Crystal  Space group  System  observed  Functional  Remark  Heat of formation [eV per atom]
NbMn2  P6_3/mmc, no. 194  -  formation enthalpy -45.04 kJ/mol (C14 Laves, MgZn2-type, 298 K, drop isoperibolic calorimetry in Ni bath)  revPBE  -  -0.15
Pb5ZnSe6  C2/m, no. 12  -  -  optPBE-vdW  -  -0.55
BaZnO2  Cmcm, no. 63  -  -  PBEsol  -  -2.10
Y3Sc3Ni  C2/m, no. 12  -  -  r²SCAN  -  -0.03
Ga3AlN2P2  Pm, no. 6  -  -  r²SCAN  -  -0.52
YbCl2  Pbca, no. 61  -  formation enthalpy -184.5 kcal/mol (298 K, solution calorimetry)  LDA  -  -2.50
Sc2Ir3Al  P6_3/mmc, no. 194  -  -  r²SCAN  -  -1.02
RbPrIn2Br6  R3, no. 146  -  -  r2SCAN+rVV10  -  -1.51
MgO  I4/m, no. 87  -  MgO (NaCl type, Fm-3m): formation enthalpy -601.7 kJ/mol (298 K)  r2SCAN+rVV10  -  -2.84
Li2MgZnP2  I-42d, no. 122  -  -  r2SCAN+rVV10  -  -0.75
rock-salt LaS  Fm-3m, no. 225  -  formation enthalpy -109 kcal/mol, or -2.36 eV/atom (298 K)  PBE  -  -2.17
LiTa2NbO8  Cm, no. 8  -  -  SCAN+rVV10  -  -2.96
MnMoSeO6  P2_12_12, no. 18  -  -  r2SCAN+U+rVV10  -  -1.59
Al2Te5  C2/m, no. 12  -  -  r²SCAN  -  -0.08
Cs2CoCl6  Fm-3m, no. 225  -  -  PBEsol  -  -1.28
La6SnSe5  C2/m  -  -  r2SCAN+rVV10  -  -2.06
Sn2Pb3S2Se3  R3m, no. 160  -  -  PBEsol  -  -0.50
CuSiAsO  R3m  -  -  TPSS  doubtful: it includes the strain energy of another functional's geometry  -0.57
CuGaS0.208Se1.792  I-42d  random alloy  -  r²SCAN  -  -0.59
Tb(OH)2Cl  P21/m  -  -  r²SCAN  -  -2.32
Rb2HAsO4·2H2O  P2_1/c, no. 14  -  -  r²SCAN  -  -1.43
La2TiPt3Ge4  P-4m2, no. 115  -  -  r²SCAN  -  -1.01
CsBiO3  R-3  -  -  r²SCAN  -  -1.24
Mg4In5Bi2  P-1  -  -  r²SCAN  -  -0.06
Li8NpSe6  R-3, no. 148  -  -  r²SCAN  -  -1.48
FeMoO4F  P4/nmm, no. 129  -  -  r2SCAN+U  -  -1.99
Li4ScTi3O8  P-4m2, no. 115  -  -  r²SCAN  -  -2.94
RhAs4  R-3m, no. 166  -  -  r2SCAN+rVV10  -  -0.09
Cr5As  C2/m, no. 12  -  -  r²SCAN  -  0.04
ZrNbGeC  P-3m1, no. 164  -  -  r²SCAN  -  -0.74
Ac2CoSnO6  C2/m, no. 12  -  -  r2SCAN+U  -  -2.78
EuTa2O6  Pnma, no. 62  -  -  r²SCAN  -  -3.28